First-principles data

Crystal, Space group, System, Method, Remark, ω_max(Γ) [cm^-1], observed
TiAl2Ru3, P4/mmm, -, PBEsol, without LO-TO splitting, 345, -
cubic LuPd₂Sn, Fm-3m, -, PBEsol, without LO-TO splitting, 138, -
α-quartz SiO2, P3121, at 2 GPa, PBEsol, without LO-TO splitting, 1131, "SiO2 (P3221) at ambient pressure: highest zone-centre phonon 1157 cm⁻¹ (1.5 K, infrared reflectivity fit)"
ullmannite (NiSbS), -, -, PBEsol, without LO-TO splitting, 289, -
dolomite-type SrSn(BO₃)₂, R-3, -, r2SCAN, without LO-TO splitting, 1241, -
Cu3Fe, Fm-3m, -, MACE-MPA-0 (machine-learned potential), without LO-TO splitting, 230, -
GaAl2P2Sb, Cm, -, PET-OMat-S (machine-learned potential), without LO-TO splitting, 425, -
B2 ZrRu, Pm-3m, +1.5% biaxial strain in the (001) plane, PET-MAD-S 1.6 (machine-learned potential), without LO-TO splitting, 161, -